Calculated properties

monoclinic K4OS3Zn2 in Cm
functional: hybrid DFT (HSE06)
net spin moment: 0.00 Bohr magnetons per atom

monoclinic Mn2Pd8Zr in C2/m
functional: DFT (r2SCAN)
net spin moment: 0.00 Bohr magnetons per atom

YS2 in C2/m
functional: DFT (r2SCAN)
net spin moment: 0.00 Bohr magnetons per atom

tetragonal O6Sn2Ti in P-421m
functional: r2SCAN+rVV10
net spin moment: 0.00 Bohr magnetons per atom

monoclinic AlBN2 in Pm
functional: DFT (r2SCAN)
net spin moment: 0.00 Bohr magnetons per atom

monoclinic BNa3P2 in P21/c
functional: r2SCAN+rVV10
net spin moment: 0.00 Bohr magnetons per atom

Co5AlCu in I4mm
functional: hybrid DFT (HSE06)
net spin moment: 1.26 Bohr magnetons per atom

Co2FeAl in Fm-3m
functional: HISS
net spin moment: 1.51 Bohr magnetons per atom
experimental value: saturation moment per atom = 1.317 μB

trigonal Al2Be6O9 in P31m
functional: hybrid DFT (HSE06)
net spin moment: 0.00 Bohr magnetons per atom

monoclinic Cu2O7Sr4 in P21/c
functional: r2SCAN+U+rVV10
net spin moment: 0.00 Bohr magnetons per atom

CsCrSb2S7 in C2, spins up-up-down
functional: TASK
net spin moment: 0.09 Bohr magnetons per atom

monoclinic C3N2Ti8 in C2/m
functional: DFT (r2SCAN)
net spin moment: 0.00 Bohr magnetons per atom

PbZr2O6 in P-31m
functional: DFT (r2SCAN)
net spin moment: 0.00 Bohr magnetons per atom

orthorhombic Ba4Cu5O14PdY2 in Pmmm
functional: DFT (r2SCAN)
net spin moment: 0.03 Bohr magnetons per atom

monoclinic Au8Cu2Mn in C2/m
functional: HSEsol
net spin moment: 0.40 Bohr magnetons per atom

orthorhombic B2O12Pd3Zn6 in Cmmm
functional: hybrid DFT (HSE06)
net spin moment: 0.00 Bohr magnetons per atom

O2Ti(B)
functional: hybrid DFT (HSE06)
net spin moment: 0.00 Bohr magnetons per atom

orthorhombic Cl2FFe in Pnna
functional: r2SCAN+U
net spin moment: 0.00 Bohr magnetons per atom

CsCl-type CoHf
functional: HSE06+D3
net spin moment: 0.49 Bohr magnetons per atom

monoclinic C20H18O2N4 in C2/m
functional: HSE06+D3
net spin moment: 0.00 Bohr magnetons per atom

wurtzite CdSe in P63mc
functional: HSE06+D3
net spin moment: 0.00 Bohr magnetons per atom

tetragonal Ce3La3MgSn in P-4m2
functional: MS0
net spin moment: 0.64 Bohr magnetons per atom

LaO in P4/nmm
functional: DFT (r2SCAN)
remark: the magnetic order is undecided
net spin moment: 0.06 Bohr magnetons per atom

monoclinic C12H14CuO7P2 in C2/c
functional: r2SCAN+rVV10
net spin moment: 0.00 Bohr magnetons per atom

orthorhombic Ca2Co3NiSr2 in Pmm2, 1/1 superlattice
functional: DFT (LDA)
net spin moment: 0.27 Bohr magnetons per atom

MgMnO4Si olivine
functional: r2SCAN+U
net spin moment: 0.00 Bohr magnetons per atom

tetragonal BaCaF in P4/nmm
functional: r2SCAN+rVV10
net spin moment: 0.00 Bohr magnetons per atom

trigonal MnS2 in P-3m1, (0001) plane strained biaxially by +2.4%
functional: rev-vdW-DF2+SOC
net spin moment: 0.95 Bohr magnetons per atom

monoclinic RbF·H2O in Cm
functional: r2SCAN+rVV10
net spin moment: 0.00 Bohr magnetons per atom

tetragonal Au5Co4 in I4/mmm
functional: DFT (r2SCAN)
remark: the magnetic order is undecided
net spin moment: 0.00 Bohr magnetons per atom

Hf5Ge2N4 in P-6m2
functional: DFT (r2SCAN)
net spin moment: 0.00 Bohr magnetons per atom

monoclinic C6H6CoN8O4 in C2/c
functional: r2SCAN+rVV10
net spin moment: 0.12 Bohr magnetons per atom